Computed values

B2 AuZn / MACE-MPA-0 (machine-learned potential) / volume 16 A^3/atom [lab value: volume = 15.48 Å³/atom (diffraction)]
HfZrS4 in C2/m, sheet, 4 layers / MACE-MPA-0+D3(BJ) (machine-learned potential) / cleavage energy Ecl 0.4 J/m²
cubic CsI in Fm-3m / DFT-LDA / VRH shear modulus G 5.16 GPa / E_VRH 13.73 GPa / elastic stiffness c11 34.68 GPa / elastic stiffness c12 2.85 GPa / elastic stiffness c44 1.84 GPa [lab value: CsI (CsCl type, Pm-3m): shear modulus = 7.28 GPa (295 K, Hill average of measured single-crystal constants, ultrasonic pulse); CsI (Pm-3m): Young's modulus = 18 GPa]
trigonal GaN3ScY in P3m1, Ge_Ga center (site 1 of 2), 16.7% Ge doping / DFT (PBEsol) / cell length a 3.217 Å / lattice parameter c 15.43 Å / average distance from the dopant site to its 6 nearest neighbors 2.131 Å / volumetric strain based on volume per atom -0.433 %
NaCl-type SSc, at 2 gigapascals / DFT (PBEsol) (remark: doubtful) / electron-phonon resistivity at 300 K 24 μΩ-cm [lab value: SSc (Fm-3m) at ambient pressure: resistivity = 20 μΩ cm (300 K)]
cubic Hf3Ni4Sb4 in P-43m / r2SCAN meta-GGA / mass per unit volume 9.55 g/cm^3 / ΔE vs. competing phases 25 meV/atom / atomization energy per atom 5.00 eV/atom
rhombohedral Al3N7Sc4 in R3m / r2SCAN0 / calculated energy gap 2.3 eV
CsAgTe in Pnma / a calculation of effective masses (r2SCAN on HSE06+D3's structure, without spin-orbit coupling) / average effective mass of holes 0.50 m0 / electron DOS mass 0.15 m0 / electron effective mass in the lightest direction 0.12 m0 / heaviest principal electron mass 0.24 m0 / vertical energy gap from the conduction band edge to the next band up 0.20 eV / hole density-of-states effective mass 0.51 m0
tetragonal CuNb2Ru in P4/mmm / DFT (PBEsol) / volume 15 A^3/atom
hexagonal MoP / DFT (PBE) / average DOS within approximately ±0.2 eV of the Fermi level 0.411 states/eV per atom / mean Fermi speed 5.949 10⁵ m/s
half-Heusler FeSbTi / r2SCAN meta-GGA / net magnetization 0.3 Bohr magnetons per atom
tetragonal B2Fe2Si in I4/mmm / r2SCAN meta-GGA / mass per unit volume 6.26 g/cm^3 / atomization energy per atom 5.45 eV/atom / DOS at EF 0.047 per eV per atom
cubic Al3Cu in Pm-3m / DFT (PBE) / average DOS within approximately ±0.4 eV of the Fermi level 0.347 states/eV per atom
cubic LuPb3 in Pm-3m / PBEsol with the coupling to phonons / electronic heat capacity coefficient γel 11.68 mJ/(mol K²)
tetragonal BGeLiO4 in I-4 / PBEsol, quasi-harmonic to first order / average linear thermal expansion coefficient at 300 K (PBEsol) 8.0 ×10⁻⁶ K⁻¹ / average αL (PBEsol, 300–1000 K) 10.8 ×10⁻⁶ K⁻¹ / mode-averaged Grüneisen parameter at 300 K calculated with the PBEsol functional 0.83
anti-PbCl2-type Rb2S / HSE06 hybrid DFT / calculated energy gap 3.1 eV